Computed values

tetragonal Na5LiO2Se (P4/mmm, tetragonal)
functional: DFT (r2SCAN)
remark: without LO-TO splitting
highest optical phonon frequency at Γ: 802 cm^-1

rutile GeO2 (P42/mnm)
functional: DFT-PBEsol
remark: without LO-TO splitting
highest optical phonon frequency at Γ: 817 cm^-1
observed: highest zone-centre phonon 873 cm⁻¹ (rutile-type, 300 K, micro-Raman spectroscopy)

antifluorite sodium oxide, P = 5 GPa
functional: DFT-PBEsol
remark: without LO-TO splitting
highest optical phonon frequency at Γ: 335 cm^-1

ilmenite-type magnesium titanate
functional: DFT-PBEsol
remark: without LO-TO splitting
highest optical phonon frequency at Γ: 702 cm^-1
observed: highest zone-centre phonon 714 cm⁻¹ (powder, 293 K, Raman spectroscopy)

TiTaMo2 (Fm-3m)
functional: EAM (force field)
remark: without LO-TO splitting
highest optical phonon frequency at Γ: 243 cm^-1

tetragonal CsHgNbTe4 (I-4, tetragonal)
functional: DFT (r2SCAN)
remark: without LO-TO splitting
highest optical phonon frequency at Γ: 254 cm^-1

Ba2PI (R-3m)
functional: PET-OMAD-S (machine-learned potential)
remark: without LO-TO splitting
highest optical phonon frequency at Γ: 199 cm^-1

L12 AuCu3 (Pm-3m, cubic), P = 4 GPa
functional: DFT-PBEsol
remark: without LO-TO splitting
highest optical phonon frequency at Γ: 238 cm^-1

tetragonal Hf2Pd (I4/mmm, tetragonal), -1% equibiaxial strain in (001)
functional: SevenNet-0 (machine-learned potential)
remark: without LO-TO splitting
highest optical phonon frequency at Γ: 154 cm^-1

zinc telluride
functional: DFT-PBEsol
remark: without LO-TO splitting
highest optical phonon frequency at Γ: 182 cm^-1
observed: highest zone-centre phonon 177 cm⁻¹ (zinc blende, single crystal, 300 K, off-resonance Raman)

cubic SbIn (Pm-3m, cubic), in the RhIn lattice
functional: SevenNet-0 (machine-learned potential)
remark: without LO-TO splitting
highest optical phonon frequency at Γ: 119 cm^-1
observed: unstrained SbIn (F-43m): highest zone-centre phonon 179.5 cm⁻¹ (300 K, THz-TDS and far-FTIR reflectivity)

orthorhombic In3AlP2Sb2 (Amm2, orthorhombic)
functional: PET-MAD-S 1.6 (machine-learned potential)
remark: without LO-TO splitting
highest optical phonon frequency at Γ: 352 cm^-1

ZnAl2S4 (Fd-3m)
functional: DFT (r2SCAN)
remark: without LO-TO splitting
highest optical phonon frequency at Γ: 442 cm^-1

OsO2 (P42/mnm), +2% biaxial strain in the (001) plane
functional: DFT-PBEsol
remark: without LO-TO splitting
highest optical phonon frequency at Γ: 673 cm^-1
observed: unstrained OsO2 (P42/mnm): highest zone-centre phonon 726 cm⁻¹ (single crystal, polarized Raman)

LiAlSi (F-43m), -2% biaxial strain in the (110) plane
functional: MACE-MPA-0 (machine-learned potential)
remark: without LO-TO splitting
highest optical phonon frequency at Γ: 376 cm^-1

MgAgBi (F-43m)
functional: DFT (LDA)
remark: without LO-TO splitting
highest optical phonon frequency at Γ: 167 cm^-1

cubic ThFe4P12 (Im-3, cubic)
functional: DFT (r2SCAN)
remark: without LO-TO splitting
highest optical phonon frequency at Γ: 430 cm^-1

orthorhombic WMoCSi (Pmm2, orthorhombic)
functional: DFT-PBEsol
remark: without LO-TO splitting
highest optical phonon frequency at Γ: 570 cm^-1

hexagonal sodium antimonide (P6_3/mmc, hexagonal)
functional: DFT-PBEsol
remark: without LO-TO splitting
highest optical phonon frequency at Γ: 200 cm^-1

orthorhombic KNa2PO4 (Pmn2_1, orthorhombic)
functional: r2SCAN+rVV10
remark: without LO-TO splitting
highest optical phonon frequency at Γ: 1057 cm^-1

rock-salt NaBr (Fm-3m), at 6 GPa
functional: DFT-PBEsol
remark: without LO-TO splitting
highest optical phonon frequency at Γ: 206 cm^-1
observed: NaBr (Fm-3m): highest zone-centre phonon 135 cm⁻¹ (film, far-infrared transmission)

orthorhombic SnP2S6 (Fdd2, orthorhombic)
functional: r2SCAN+rVV10
remark: without LO-TO splitting
highest optical phonon frequency at Γ: 607 cm^-1

tetragonal Al3SbAs2 (I-4m2, tetragonal)
functional: PET-OMAD-S (machine-learned potential)
remark: without LO-TO splitting
highest optical phonon frequency at Γ: 359 cm^-1

orthorhombic PdGeS (Pca2_1, orthorhombic)
functional: DFT (r2SCAN)
remark: without LO-TO splitting
highest optical phonon frequency at Γ: 353 cm^-1